Formula, Symmetry, System, Functional, Remark, Result, lab value
C₆H₆ClNO₂, "P2₁/c, no. 14", -, r2SCAN+rVV10, -, average Bader volume per C atom 8.9 Å³; average Bader volume per H atom 5.8 Å³; average Bader volume per O atom 15.7 Å³; average Bader volume per N atom 13.1 Å³; average Bader volume per Cl atom 30.2 Å³, -
(Bi₀.₆₂₅Fe₀.₃₇₅)₂S₃, "Pnma, no. 62", disordered solid solution, DFT-HSE06, "The cell didn't keep the structure that is given, since its atoms moved up to 1.2 Å from their sites and it was strained by 20%, so its values are those of a distorted form", calculated energy gap 1.4 eV, -
PtCs₂O₂, "I4/mmm, no. 139", -, r2SCAN+rVV10, -, DOS effective mass md* of the conduction band 27 m0; effective conduction band density of states (300 K) 3.5e+21 cm^-3; CB1–CB2 separation within the CBM spin channel 0.00 eV; density-of-states mass md* for holes 48 m0; effective DOS Nv (T = 300 K) 8.3e+21 cm^-3; VB1–VB2 splitting in the spin channel of the VBM 0.00 eV, -
Rh₃RuLa₂Ge₄, "P4̄m2, no. 115", -, DFT-r2SCAN, -, formation energy per atom -0.9 eV per atom, -
Fe7Co3, P3m1, -, MEAM (force field), -, C44 53.13 GPa; polycrystalline Poisson's ratio ν (Hill average) 0.358; isotropic aggregate VP 5.716 km s⁻¹; polycrystalline transverse sound velocity 2.684 km s⁻¹; Debye temperature derived from elastic moduli 397.9 K, -
VTl₂NaBr₆, "R3̄, no. 148", -, r2SCAN+U+rVV10, -, V atomic magnetic moment μ(V) 1.84 μB, -
NaPoSe₂(101) surface, "I4₁/amd, no. 141", slab thickness = 10.7 Å, AM05, doubtful: it includes the strain energy of another functional's geometry, surface energy per unit area 0.2 J m⁻², -
PbNa₄F₆, "Cmcm, no. 63", -, DFT-r2SCAN, -, mean Bader charge on sodium atoms 0.89 e; mean Bader charge on lead atoms 1.57 e; mean Bader charge on fluorine atoms -0.86 e, -
NpTbPo₄, "Imm2, no. 44", -, r2SCAN+rVV10, "One compound that might be among its lowest competing phases, Np2Po3 (structure by analogy, space group I-42d, with 40 atoms in its primitive cell), went uncalculated, so the energy above the hull may be too low", E_hull 24 meV/atom, -
L10 NiCo, "P4/mmm, no. 123", "(1,1) superlattice", LDA (VWN), -, mean density of states in a window of roughly ±0.4 eV centred on EF 1.220 states/eV per atom; degree of spin polarisation around EF -65.90 %; max. atomic spin moment ms 1.638 μB, "NiCo (alloy, Fm-3m): ordered moment = 1.8 μB (for Co, neutron diffuse scattering)"
Ba4NpHf3O12, Im-3m, -, DFT-r2SCAN, -, VB1–VB2 splitting in the spin channel of the VBM 0.00 eV, -
Ga₂Ir, "Fm3̄m, no. 225", -, "a learned potential, harmonic, on a structure that the potential relaxed and DFT didn't", -, "lowest zone-center optical phonon frequency (MLIP, imaginary shown as negative) 170 1/cm; maximum phonon frequency at Γ from a machine-learned interatomic potential (no NAC) 194 1/cm; lowest vibrational wavenumber among modes that double the unit cell (machine-learned force field, negative when imaginary) 36 1/cm; MLIP minimum phonon frequency ω_min (negative if imaginary, otherwise 0) 0 1/cm; maximum phonon frequency (machine-learning potential) 216 1/cm; first moment of the normalised phonon DOS from a machine-learned potential 141 1/cm", -
Ta₂Zr, "Fd3̄m, no. 227", -, DFT-r2SCAN, -, shortest Ta–Ta bond length 2.78 Å; dNN(Zr–Ta) 3.26 Å, -
LaInO₃ (lanthanum indium oxide), "Imma, no. 74", electrons as charge carriers, HSE06 + SOC, -, "Seebeck coefficient (1e+18 cm⁻³ doping, 300 K) -385 μV K⁻¹; Seebeck coefficient (1e+19 cm⁻³ doping, 300 K) -196 μV K⁻¹; Seebeck coefficient (1e+20 cm⁻³ doping, 300 K) -60 μV K⁻¹", -
Ga₃MnLa₃, "C2/m, no. 12", -, DFT-r2SCAN, -, C11 68.7 GPa; C12 45.1 GPa; C13 36.4 GPa; C22 98.4 GPa; C23 22.1 GPa; C33 87.7 GPa, -
Sc₂Se₂S, "C2/m, no. 12", "neutral Se vacancy, Se-rich", DFT-r2SCAN, -, unrelaxed defect formation energy 4.13 eV; change in net magnetic moment 0.0 μB, -
Au₄CuMg₂Ca, "R3̄m, no. 166", -, DFT-r2SCAN, "metallic, and in good metals electrons carry most of the heat", B/G 3.27; compressional wave velocity 3.02 km s⁻¹; shear sound velocity 1.41 km s⁻¹; Debye sound velocity vD 1.58 km s⁻¹; characteristic Debye temperature Θ 177 K; minimum phonon thermal conductivity 0.46 W m-1 K-1, -
Al₆RhBa, "P4/mmm, no. 123", "neutral antisite Al on the Rh sublattice, supercell of 32 atoms", DFT (LDA), -, mean density of states in a window of roughly ±0.4 eV centred on EF 0.331 states/eV per atom, -
MoW₃Te₂Se₆, "P6̄m2, no. 187", -, r2SCAN + SOC, "The undoped crystal's own electrons and holes change the coefficient by 10 μV/K or more up to 10¹⁸ per cm³ at 600 K and up to 10¹⁹ at 900 K, and the second set's often at heavier doping and lower temperature too. Those values, of which some even have their sign reversed, hang on the gap, and on giving electrons and holes the same relaxation time. r2SCAN usually makes a gap too narrow. HSE06 gives these bands a gap of 1.08 eV", intrinsic Seebeck coefficient along the a axis at 600 K -299 μV K⁻¹; intrinsic Seebeck coefficient along the a axis at 900 K -251 μV K⁻¹, -
CaCrO₄ (calcium chromate(VI)), "Cmcm, no. 63", -, DFT-r2SCAN, -, static dielectric constant κ 8, -
K2CaCuCl5, Cmc21, -, r2SCAN+rVV10 shifted to the HSE06 gap, -, "energy at which direct absorption first reaches 1 per micrometre 4.20 eV; calculated absorption edge offset above Eg 0.06 eV; energy at which direct absorption first reaches 10 per micrometre 5.97 eV; linear absorption coefficient (direct transitions, 589 nm) 0.00 per μm; limiting efficiency of a 0.5-micrometre-thick solar cell based on the direct absorption spectrum 0.0 %", -
Au₆CuGe, "I4/mmm, no. 139", -, DFT-r2SCAN, -, DOS(EF) 0.29 per eV per atom, -
Bi₂YNa₃Te₆, "C2/m, no. 12", -, r2SCAN+rVV10, -, electric field gradient Vzz at Y 0.42 ×10²¹ V/m²; ηQ(Y) 0.70; electric field gradient Vzz at Bi -1.79 ×10²¹ V/m²; ηQ(Bi) 0.10; unsigned quadrupole coupling constant (QCC) of Bi 18.2 MHz; highest Bi NQR frequency 3.04 MHz, -
YMo2SbO9, C2/c, -, DFT-r2SCAN, -, C44 34.2 GPa; C55 28.6 GPa; C66 30.9 GPa; C15 -4.1 GPa; C25 -1.3 GPa; C35 -4.0 GPa, -